Computed values

Crystal & Symmetry & Case & Method & Remark & Result & lab value \\
\hline
SiSeH$_{2}$ & Cm, no. 8 & on the lattice of SiSH2 & LDA & - & lowest optical phonon frequency at Γ (imaginary shown as negative) 140.1 cm⁻¹ & - \\
HfBa$_{6}$O$_{8}$ & Fm$\bar{3}$m, no. 225 & - & HSE06 & - & lowest optical phonon frequency at Γ (imaginary shown as negative) 24.92 cm⁻¹ & - \\
γ-Ge$_{3}$N$_{4}$ & Fd$\bar{3}$m, no. 227 & at 10 GPa & r2SCAN+D3(BJ) & - & lowest optical phonon frequency at Γ (imaginary shown as negative) 162.6 cm⁻¹; average ε$_{∞}$ 6.006; long-wavelength refractive index n$_{∞}$ averaged over polarisation directions 2.451; optical birefringence (extraordinary minus ordinary) 0.000 & Ge3N4 (Fd-3m) at ambient pressure: refractive index = 2.4 (Brillouin scattering combined with laser ultrasonics) \\
ordered Ga$_{0.5}$Al$_{0.5}$Te$_{0.125}$Se$_{0.875}$ & P3m1, no. 156 & +2% uniaxial strain along [11-20], other dimensions held & r2SCAN+D3(BJ) & - & lowest optical phonon frequency at Γ (imaginary shown as negative) 11.99 cm⁻¹ & - \\
V2In & I4/mmm & -3% biaxial strain in the (001) plane, other dimensions held & r2SCAN & - & lowest optical phonon frequency at Γ (imaginary shown as negative) 179.8 cm⁻¹ & - \\
Na2ScInBr6 & R3 & - & PBEsol & - & lowest optical phonon frequency at Γ (imaginary shown as negative) 38.87 cm⁻¹; average ε$_{∞}$ 4.117; long-wavelength refractive index n$_{∞}$ averaged over polarisation directions 2.029 & - \\
SbInF$_{6}$ & R$\bar{3}$, no. 148 & on the lattice of SbRhF6 & r2SCAN & - & lowest optical phonon frequency at Γ (imaginary shown as negative) 54.75 cm⁻¹ & - \\
VInO$_{4}$ & Pnc2, no. 30 & - & PBEsol & - & lowest optical phonon frequency at Γ (imaginary shown as negative) 116.7 cm⁻¹; mean κ$_{lat}$ (T = 300 K) 5.326 W/(m·K); average lattice thermal conductivity of the isotopically pure crystal at 300 K 5.329 W/(m·K) & - \\
HgZn$_{2}$O$_{3}$ & R$\bar{3}$m, no. 166 & - & PBEsol & - & lowest optical phonon frequency at Γ (imaginary shown as negative) 75.68 cm⁻¹ & - \\
CuAuCo$_{2}$ & P4/mmm, no. 123 & - & EAM (force field) & doubtful: it relaxed to a cell whose proportions differ from the given one's by over 8% & lowest optical phonon frequency at Γ (imaginary shown as negative) 124.6 cm⁻¹ & - \\
InGa2N2As & P3m1 & +3.6% biaxial strain in the (10-10) plane & PBEsol & - & lowest optical phonon frequency at Γ (imaginary shown as negative) 59.63 cm⁻¹ & - \\
Al$_{5}$InAs$_{4}$Sb$_{2}$ & P3m1, no. 156 & - & PET-OMAD-S (machine-learned potential) & - & lowest optical phonon frequency at Γ (imaginary shown as negative) 30.05 cm⁻¹ & - \\
Cd2Zn2SSe3 & Amm2 & - & r2SCAN & - & lowest optical phonon frequency at Γ (imaginary shown as negative) 38.41 cm⁻¹ & - \\
Pd$_{5}$InAs & P4/mmm, no. 123 & - & r2SCAN & - & lowest optical phonon frequency at Γ (imaginary shown as negative) 85.34 cm⁻¹ & - \\
Ti2Pd2GeSi & R3m & - & r2SCAN & - & lowest optical phonon frequency at Γ (imaginary shown as negative) 101.9 cm⁻¹; mean κ$_{lat}$ (T = 300 K) 23.90 W/(m·K); κ$_{L}$ (⊥ c, 300 K) 24.75 W/(m·K); c-axis phonon thermal conductivity κ$_{ph}$ at T = 300 K 22.20 W/(m·K); average lattice thermal conductivity of the isotopically pure crystal at 300 K 25.49 W/(m·K) & - \\
HfGe$_{3}$Si$_{2}$N$_{8}$ & R3m, no. 160 & - & r2SCAN & - & lowest optical phonon frequency at Γ (imaginary shown as negative) 141.6 cm⁻¹; κ$_{L}$ (⊥ c, 300 K) 10.98 W/(m·K) & - \\
ordered AlSb$_{0.5}$As$_{0.5}$ & P4/mmm, no. 123 & -1.2% uniaxial strain along [110] & r2SCAN & doubtful & lowest optical phonon frequency at Γ (imaginary shown as negative) -78.71 cm⁻¹ & - \\
SnMnCa & P4/nmm, no. 129 & - & MACE-MPA-0 (machine-learned potential) & not the ground state & lowest optical phonon frequency at Γ (imaginary shown as negative) 62.16 cm⁻¹ & - \\
SrRbCO$_{3}$F & P$\bar{6}$m2, no. 187 & +2% biaxial strain in the (10-10) plane & PBEsol & - & lowest optical phonon frequency at Γ (imaginary shown as negative) 73.96 cm⁻¹; average ε$_{∞}$ 2.419; long-wavelength refractive index n$_{∞}$ averaged over polarisation directions 1.555 & - \\
InAl3As4 & P-43m & +0.8% uniaxial strain along [001] & r2SCAN & - & lowest optical phonon frequency at Γ (imaginary shown as negative) 75.82 cm⁻¹; mean κ$_{lat}$ (T = 300 K) 30.93 W/(m·K); κ$_{L}$ (⊥ c, 300 K) 30.86 W/(m·K); c-axis phonon thermal conductivity κ$_{ph}$ at T = 300 K 31.08 W/(m·K); average lattice thermal conductivity of the isotopically pure crystal at 300 K 31.02 W/(m·K) & - \\
orthorhombic CrB & - & - & r2SCAN & - & lowest optical phonon frequency at Γ (imaginary shown as negative) 288.8 cm⁻¹ & - \\
C2H12F6N6Ti & C2/m & at 4 GPa & PET-OMat-S+D3(BJ) (machine-learned potential) & - & lowest optical phonon frequency at Γ (imaginary shown as negative) 78.98 cm⁻¹ & - \\
ordered Ti$_{3}$In$_{0.5}$Ga$_{0.5}$ & P$\bar{6}$m2, no. 187 & - & PBEsol & - & lowest optical phonon frequency at Γ (imaginary shown as negative) 108.5 cm⁻¹ & - \\
orthorhombic NbKO$_{3}$ & - & +1.6% biaxial strain in the (010) plane, other dimensions held & r2SCAN+D3(BJ)-ATM & - & lowest optical phonon frequency at Γ (imaginary shown as negative) -173.7 cm⁻¹; average ε$_{∞}$ 4.845; long-wavelength refractive index n$_{∞}$ averaged over polarisation directions 2.201 & unstrained NbKO3 (Amm2): electronic permittivity = 4.69, refractive index = 2.2 (single crystal, at 633 nm) \\